| Crystal | Space group | Case | Method | Volume [Å3/atom] | measured |
|---|---|---|---|---|---|
| Zr2N2S | P-3m1, trigonal | at 4 GPa | WC | 14.0 | Zr2N2S (P-3m1) at ambient pressure: volume 14.43 Å³/atom (diffraction) |